Computed values

Within PET-OMat, quasi-harmonic to first order, at constant pressure (on a structure that the potential relaxed and DFT didn't), FeRuO4 [Cmmm] is found to have a heat capacity at constant pressure at 300 K by a learned potential of 117.0 J/(mol K). Within PBEsol, akimotoite (magnesium metasilicate) (MgSiO3) (at 6 GPa) is found to have a lowest optical phonon at the zone centre (negative if imaginary) of 297.6 cm⁻¹, a mean linear thermal expansion coefficient at 300 K of 5.509 10⁻⁶/K, a thermal expansion coefficient across the c axis at 300 K of 4.820 10⁻⁶/K, a thermal expansion coefficient along the c axis at 300 K of 6.887 10⁻⁶/K, a mean Grüneisen parameter at 300 K of 1.245 and a heat capacity at constant pressure at 300 K of 78.25 J/(mol K). As measured, MgSiO3 (R-3) at ambient pressure has a linear thermal expansion coefficient of 8.13 10⁻⁶/K (298 to 876 K, X-ray cell volumes) and a heat capacity of 77 J/(mol K) (300 K, smoothed fit to three published calorimetric data sets). As measured, MgSiO3 (ilmenite, R-3) at ambient pressure has a linear thermal expansion coefficient of 10 10⁻⁶/K (along c, 298 to 876 K). As measured, MgSiO3 (orthorhombic) at ambient pressure has a Grüneisen parameter of 0.926 (298 K, from measured expansion, bulk modulus and heat capacity). Within r²SCAN, harmonic, at constant volume, YRh2Zn3 [Pma2] (element: Y) is found to have a harmonic heat capacity at 298 K by r2SCAN of 142.2 J/(mol K). Within a learned potential, harmonic, at constant volume, on a structure that the potential relaxed and DFT didn't, BaInSn3 [I4mm] is found to have a harmonic heat capacity at 298 K by a learned potential of 122.5 J/(mol K). Within PBEsol+DMFT at 600 K, KRuO3 [Pm-3m] (double counting: following, kelvin: 600) is found to have a magnetic ions' share of the states at the poorer edge of the gap by DMFT, taken as 0 if there is no gap or a wide band sets it of 0.0 % and an electronic heat capacity coefficient by DMFT of 15.0 mJ/(mol K²). xenotime YPO4 [I41/amd] was studied in PBEsol, where its lowest optical phonon at the zone centre (negative if imaginary) equals 110.2 cm⁻¹, its mean linear thermal expansion coefficient at 300 K equals 4.583 10⁻⁶/K, its thermal expansion coefficient across the c axis at 300 K equals 4.353 10⁻⁶/K, its thermal expansion coefficient along the c axis at 300 K equals 5.045 10⁻⁶/K, its mean Grüneisen parameter at 300 K equals 0.838 and its heat capacity at constant pressure at 300 K equals 100.50 J/(mol K). When it is measured, the linear thermal expansion coefficient is 6.2 10⁻⁶/K (zircon, 293 to 1273 K, dilatometer), the linear thermal expansion coefficient is 5.7 10⁻⁶/K (zircon, 298 to 1273 K, dilatometer), the linear thermal expansion coefficient is 6 10⁻⁶/K (zircon, along c, 293 to 1293 K, high-temperature XRD) and the heat capacity is 99.24 J/(mol K) (298.15 K, experimental value quoted from Gavrichev et al. 2010). Be3HgS4 [P-43m] was studied in PBEsol, where its mean electronic relative permittivity equals 6.463, its mean linear thermal expansion coefficient at 300 K equals 6.731 10⁻⁶/K, its mean Grüneisen parameter at 300 K equals 0.869, its heat capacity at constant pressure at 300 K equals 161.60 J/(mol K), its entropy at 298.15 K equals 176.80 J/(mol K) and its long-wavelength refractive index (mean over directions) equals 2.542. Li2ScTl [Fm-3m] was studied in PBEsol, harmonic, where its ratio of the lowest phonon gap's upper edge to its lower (1 if there is no gap) by PBEsol equals 1.22, its zero-point energy by PBEsol equals 44.4 meV per atom and its vibrational entropy at 298 K by PBEsol equals 118.4 J/(mol K).